Calculated properties

compound  symmetry  system  functional  result  lab value
GdMo2Al4  I4/mmm  -  a learned potential, quasi-harmonic to first order, at constant pressure, on a structure that the potential relaxed and DFT didn't  MLIP-predicted specific heat at constant pressure at 300 K 158.2 J/(mol K)  -
CaCN2  Pnnm  -  a learned potential, quasi-harmonic to first order, at constant pressure, on a structure that the potential relaxed and DFT didn't  MLIP-predicted specific heat at constant pressure at 300 K 67.6 J/(mol K)  CaCN2 (R-3m): heat capacity 83.24 J/(mol K) (298.15 K)
rhombohedral KO3Nb  R3m  -  PET-OMAD-S (machine-learned potential)  lowest zone-center optical phonon frequency (negative if imaginary) 174.3 cm-1; average linear thermal expansion coefficient at 300 K 2.858 10⁻⁶/K; linear thermal expansion coefficient perpendicular to the c axis at 300 K 3.837 10⁻⁶/K; linear thermal expansion coefficient parallel to the c axis at 300 K 0.901 10⁻⁶/K; Grüneisen coefficient at a temperature of 300 K 0.403; Cp(300 K) 101.40 J/(mol K)  KO3Nb (phase not stated): linear thermal expansion coefficient 6 10⁻⁶/K (273 to 473 K, mean linear coefficient)
hexagonal La2O2S  -  -  DFT (PBEsol)  lowest zone-center optical phonon frequency (negative if imaginary) 105.8 cm-1; average linear thermal expansion coefficient at 300 K 9.007 10⁻⁶/K; linear thermal expansion coefficient perpendicular to the c axis at 300 K 8.507 10⁻⁶/K; linear thermal expansion coefficient parallel to the c axis at 300 K 10.01 10⁻⁶/K; Grüneisen coefficient at a temperature of 300 K 1.528; Cp(300 K) 111.50 J/(mol K)  linear thermal expansion coefficient 3 10⁻⁶/K (hexagonal, single crystal, in the basal plane), linear thermal expansion coefficient 6 10⁻⁶/K (hexagonal, single crystal, along c)
L12 TiAl3  Pm-3m  -  PET-OMAD-S (machine-learned potential)  average linear thermal expansion coefficient at 300 K 10.58 10⁻⁶/K; Grüneisen coefficient at a temperature of 300 K 1.296; Cp(300 K) 89.84 J/(mol K); entropy at 298.15 K 95.20 J/(mol K)  TiAl3 (I4/mmm): linear thermal expansion coefficient 14 10⁻⁶/K; TiAl3 (γ, I4/mmm): standard entropy 94.6 J/(mol K) (298 K); TiAl3 (I4/mmm): heat capacity 98.38 J/(mol K) (298 K)
CsCl-type RuSi  -  -  DFT (PBEsol)  average linear thermal expansion coefficient at 300 K 7.961 10⁻⁶/K; Grüneisen coefficient at a temperature of 300 K 2.248; Cp(300 K) 44.78 J/(mol K); entropy at 298.15 K 46.94 J/(mol K)  -
HInO2  Pmn2_1  -  PET-OMAD-S (machine-learned potential)  lowest zone-center optical phonon frequency (negative if imaginary) 101.2 cm-1; average linear thermal expansion coefficient at 300 K 7.433 10⁻⁶/K; Grüneisen coefficient at a temperature of 300 K 1.129; Cp(300 K) 62.16 J/(mol K); entropy at 298.15 K 61.52 J/(mol K)  -
CaCu3Co4O12  Im-3  -  a learned potential, quasi-harmonic to first order, at constant pressure, on a structure that the potential relaxed and DFT didn't  MLIP-predicted specific heat at constant pressure at 300 K 364 J/(mol K)  -
NaCl-type LiBr  -  -  DFT (PBEsol)  average linear thermal expansion coefficient at 300 K 43.93 10⁻⁶/K; Grüneisen coefficient at a temperature of 300 K 1.930; Cp(300 K) 50.72 J/(mol K); entropy at 298.15 K 72.24 J/(mol K)  linear thermal expansion coefficient 48.9 10⁻⁶/K (295 K, compiled room-temperature measurements), Grüneisen parameter 1.834 (rock salt, 300 K), heat capacity 12 cal/(mol K) (298 K), standard entropy 74.06 J/(mol K) (B1, 298.15 K)
Li2RhSi3  P6_3/mmc  element: Si  a learned potential, harmonic, at constant volume, on a structure that the potential relaxed and DFT didn't  harmonic phonon heat capacity at 298 K calculated with a machine-learned potential 129.6 J/(mol K)  -
half-Heusler TiCoSb  F-43m  element: Sb  r2SCAN, harmonic  first phonon band gap edge ratio from r2SCAN (upper/lower, 1 when there is no gap) 1.12; r2SCAN zero-point vibrational energy 39.2 meV/atom; vibrational entropy S_vib at 298 K (r2SCAN) 81.9 J/(mol K); harmonic heat capacity at 298 K by r2SCAN 68.1 J/(mol K); average vibrational frequency of Sb (r2SCAN) 164 cm-1; single-axis r.m.s. atomic displacement √⟨u²⟩ of Sb at T = 298 K (r2SCAN meta-GGA) 0.061 Å  -
Tm2Ir9B6  P6/mmm  -  r2SCAN, quasi-harmonic to first order, at constant pressure, with the electrons' part, if any  r2SCAN isobaric heat capacity at 300 K 357 J/(mol K)  -
LiLaPo2  R-3m  temperature: 300  PET-MAD, anharmonic (SCPH), at 300 K, on a structure that the potential relaxed and DFT didn't  volume at 300 K from SCPH with a machine-learned potential 34.10 Å^3/atom; SCPH vibrational entropy S_vib at 300 K (MLIP) 190.4 J/(mol K)  -
B2 ScAg  Pm-3m  -  PET-OMAD-S (machine-learned potential)  average linear thermal expansion coefficient at 300 K 15.50 10⁻⁶/K; Grüneisen coefficient at a temperature of 300 K 1.925; Cp(300 K) 49.32 J/(mol K); entropy at 298.15 K 80.18 J/(mol K)  -
LiGaGe-type LiZnSb  -  -  r2SCAN, harmonic  vibrational entropy S_vib at 298 K (r2SCAN) 109.2 J/(mol K); softest cell-doubling zone-boundary phonon in r2SCAN (imaginary frequencies given as negative) 23 cm-1; frequency of the top phonon branch at Γ at the r2SCAN level, ignoring LO-TO splitting 262 cm-1; mean phonon wavenumber at the r²SCAN level 152 cm-1; r2SCAN zero-point vibrational energy 28.2 meV/atom; max. imag. phonon freq. (r2SCAN, listed as negative, 0 if none) 0 cm-1  -
KH4F5  P422  -  PBEsol, harmonic  ω_upper/ω_lower for the first phonon band gap (PBEsol, 1 if none) 1.74; E_ZPE from PBEsol phonons 137.2 meV/atom; PBEsol vibrational entropy S_vib at 298 K 250 J/(mol K)  -
ordered Zr3Hg0.5Cd0.5  P4/mmm  -  PET-MAD, harmonic (on a structure that the potential relaxed and DFT didn't)  upper-to-lower edge frequency ratio of the lowest phonon band gap (machine-learning potential, 1 if no gap) 1; zero-point vibrational energy (ZPVE) from a machine-learning interatomic potential 21.1 meV/atom; MLIP vibrational entropy S_vib at 298 K 168.4 J/(mol K); harmonic phonon heat capacity at 298 K calculated with a machine-learned potential 97.2 J/(mol K)  -
wurtzite MnO  -  -  r2SCAN+U, quasi-harmonic to first order, at constant pressure  Cp(300 K) from r2SCAN+U 41.2 J/(mol K)  MnO (Fm-3m): heat capacity 45.4 J/(mol K) (298 K)
rock-salt VC  Fm-3m  -  DFT (PBEsol)  average linear thermal expansion coefficient at 300 K 6.594 10⁻⁶/K; Grüneisen coefficient at a temperature of 300 K 1.942; Cp(300 K) 35.72 J/(mol K); entropy at 298.15 K 29.20 J/(mol K)  linear thermal expansion coefficient 7.2 10⁻⁶/K (290 to 463 K), heat capacity 32.3 J/(mol K) (B1), standard entropy 6.77 cal/(mol K) (298 K)
defect chalcopyrite CdIn2Te4  -  -  DFT (PBEsol)  lowest zone-center optical phonon frequency (negative if imaginary) 45.38 cm-1; average linear thermal expansion coefficient at 300 K 9.509 10⁻⁶/K; Grüneisen coefficient at a temperature of 300 K 0.635; Cp(300 K) 171.22 J/(mol K); entropy at 298.15 K 331.17 J/(mol K)  -
TaMoSn  Pnma  element: Sn  a learned potential, harmonic, on a structure that the potential relaxed and DFT didn't  upper-to-lower edge frequency ratio of the lowest phonon band gap (machine-learning potential, 1 if no gap) 1; zero-point vibrational energy (ZPVE) from a machine-learning interatomic potential 26.5 meV/atom; MLIP vibrational entropy S_vib at 298 K 108.9 J/(mol K); Sn-projected average phonon frequency ⟨ω⟩ (ML potential) 156 cm-1; 1D u_rms (Sn, 298 K, ML potential) 0.067 Å  -
scheelite-type SrMoO4  I4_1/a  -  DFT (PBEsol)  average linear thermal expansion coefficient at 300 K 12.54 10⁻⁶/K; Grüneisen coefficient at a temperature of 300 K 1.218; Cp(300 K) 116.70 J/(mol K); entropy at 298.15 K 136.08 J/(mol K)  linear thermal expansion coefficient 11.5 10⁻⁶/K (powder, 298 to 1273 K, high-temperature X-ray diffraction), Grüneisen parameter 0.995 (298 K, Hill average from single-crystal elastic constants, ultrasonic pulse), heat capacity 117.1 J/(mol K) (298 K), standard entropy 136.6 J/(mol K) (298.15 K, low-temperature calorimetry)
B1 PbTe  -  -  PET-OMAD-S (machine-learned potential)  average linear thermal expansion coefficient at 300 K 25.21 10⁻⁶/K; Grüneisen coefficient at a temperature of 300 K 2.507; Cp(300 K) 52.20 J/(mol K); entropy at 298.15 K 111.12 J/(mol K)  linear thermal expansion coefficient 19.8 10⁻⁶/K (cubic, 300 K), Grüneisen parameter 2.03 (rocksalt, temperature-independent value, diffraction), heat capacity 50.5 J/(mol K) (298 K), standard entropy 110.5 J/(mol K) (298 K)
AcCl3  P6_3/m  temperature: 300  self-consistent phonons (a learned potential corrected by PBEsol, on DFT's structure as the potential relaxed it when warm)  phonon entropy Sph (300 K, SCPH, PBEsol-corrected machine-learning force field) 146.8 J/(mol K); lowest dynamically stable temperature from SCPH with a PBEsol-corrected potential 0.0 K  -